Values from experiment

Task: give the experimental result for H12C6SO4 (P212121, 92 atoms per cell, 238 K, diffraction).
Answer: volume of the unit cell 876.6 Å³, or 9.53 Å³ per atom

Task: give the experimental result for Y2Fe17 (Th2Zn17 type, R-3m, hexagonal axes, Z = 3).
Answer: volume of the unit cell 769.2 Å³, or 13.49 Å³ per atom

Q: What volume of the unit cell has been measured for La(GaRh)2 (P4/nmm, Z = 2, powder XRD)?
A: 187 Å³, or 18.70 Å³ per atom.

Q: What volume of the unit cell has been measured for C2SeS2N2 (Pnma, 28 atoms per cell, diffraction)?
A: 571 Å³, or 20.39 Å³ per atom.

Task: give the experimental result for PrNi2P2 (I4/mmm, 10 atoms per cell).
Answer: volume of the unit cell 148.3 Å³, or 14.83 Å³ per atom

Task: give the experimental result for MoB (tetragonal, I41/amd, Z = 8).
Answer: volume of the unit cell 163.9 Å³, or 10.25 Å³ per atom

Task: give the experimental result for Li6HoB3O9 (P21/c, Z = 4, diffraction).
Answer: volume of the unit cell 756.9 Å³, or 9.96 Å³ per atom

Q: What volume of the unit cell has been measured for C12H8MnN10 (P-1, Z = 1, 293 K, diffraction)?
A: 389 Å³, or 12.55 Å³ per atom.

Q: What volume of the unit cell has been measured for RbGdP4O12 (P21/c, Z = 4, 298 K, diffraction)?
A: 985.4 Å³, or 13.69 Å³ per atom.

Task: give the experimental result for TaP (body-centered tetragonal, I41md, 8 atoms per cell).
Answer: volume of the unit cell 124.9 Å³, or 15.62 Å³ per atom

Q: What volume of the unit cell has been measured for RbPPbS4 (P212121, 28 atoms per cell, 153 K, diffraction)?
A: 740.4 Å³, or 26.44 Å³ per atom.

Task: give the experimental result for Ti2N (α, tetragonal, I41/amd, 12 atoms per cell).
Answer: volume of the unit cell 150.9 Å³, or 12.58 Å³ per atom

Task: give the experimental result for K2ZrGe2O7 (C2/c, 48 atoms per cell, diffraction).
Answer: volume of the unit cell 692.3 Å³, or 14.42 Å³ per atom

Task: give the experimental result for Eu3GaO6 (Cmc21, 40 atoms per cell, diffraction).
Answer: volume of the unit cell 562.7 Å³, or 14.07 Å³ per atom

Q: What volume of the unit cell has been measured for FeH16C4N2Cl4 (Pbca, Z = 4, 110 K, diffraction)?
A: 1130 Å³, or 10.46 Å³ per atom.

Q: What volume of the unit cell has been measured for Ag2MnInF7 (Imma, 44 atoms per cell)?
A: 655.2 Å³, or 14.89 Å³ per atom.

Task: give the experimental result for PH6AuC4N2F6 (Pa-3, 80 atoms per cell, 90 K, diffraction).
Answer: volume of the unit cell 944 Å³, or 11.80 Å³ per atom

Task: give the experimental result for NaSiAu3 (Pa-3, Z = 8, diffraction).
Answer: volume of the unit cell 708.8 Å³, or 17.72 Å³ per atom

Task: give the experimental result for Ni5P4 (Ni5P4 type, P63mc, Z = 4, annealed at 700 C, with Ni2P, X-ray diffraction).
Answer: volume of the unit cell 439 Å³, or 12.19 Å³ per atom

Task: give the experimental result for NaGaGe2O6 (C2/c, Z = 4, 293 K, diffraction).
Answer: volume of the unit cell 458.3 Å³, or 11.46 Å³ per atom

Q: What volume of the unit cell has been measured for Gd3Sc2Al3O12 (garnet, Ia-3d, Z = 8)?
A: 1902 Å³, or 11.88 Å³ per atom.

Q: What volume of the unit cell has been measured for Mo3Al2C (β-Mn type, P4132, Z = 4, polycrystal, powder x-ray diffraction)?
A: 323.2 Å³, or 13.46 Å³ per atom.

Q: What volume of the unit cell has been measured for ZnS (wurtzite, P63mc, 4 atoms per cell)?
A: 80.2 Å³, or 20.05 Å³ per atom.

Task: give the experimental result for CoSn (hexagonal CoSn-type kagome, P6/mmm, 6 atoms per cell, single crystal neutron diffraction).
Answer: volume of the unit cell 102.2 Å³, or 17.03 Å³ per atom

Q: What volume of the unit cell has been measured for LaCrO3 (Pm-3m, 5 atoms per cell, diffraction)?
A: 58.41 Å³, or 11.68 Å³ per atom.

Q: What volume of the unit cell has been measured for CsFeP2H3CO10 (P21/c, Z = 4, 295 K, diffraction)?
A: 929.5 Å³, or 12.91 Å³ per atom.

Q: What volume of the unit cell has been measured for ErFeC2 (Amm2, Z = 2, polycrystal, powder diffraction)?
A: 95.93 Å³, or 11.99 Å³ per atom.

Task: give the experimental result for CdH10C6S2N4O8 (P21/c, 62 atoms per cell, 298 K, diffraction).
Answer: volume of the unit cell 660.4 Å³, or 10.65 Å³ per atom

Task: give the experimental result for TiBe (B2, CsCl type, Pm-3m, Z = 1, metastable phase, approximate stoichiometry).
Answer: volume of the unit cell 25.41 Å³, or 12.71 Å³ per atom

Task: give the experimental result for BPS4 (I222, 12 atoms per cell, diffraction).
Answer: volume of the unit cell 265.8 Å³, or 22.15 Å³ per atom